DFT results

When In2O3 (Pbcn) (+4.5% biaxial strain in the (001) plane, other dimensions held) is calculated with DFT-r2SCAN (remark: without LO-TO splitting), the top optical phonon is 566 cm⁻¹. When unstrained In2O3 (cubic bixbyite, Ia-3) is measured, the highest zone-centre phonon is 636.2 cm⁻¹ (single crystal, 10 K, Raman spectroscopy).

When Ti3SbO2 (P-3m1) is calculated with MACE-MPA-0 (machine-learned potential) (remark: without LO-TO splitting), the top optical phonon is 354 cm⁻¹.

We ran DFT-r2SCAN on Ti3Pt (Pm-3n) (remark: without LO-TO splitting) and found that its top optical phonon is 320 cm⁻¹.

We ran DFT-HSE06 on ZnCuTeF (P4/nmm) (remark: without LO-TO splitting) and found that its top optical phonon is 283 cm⁻¹.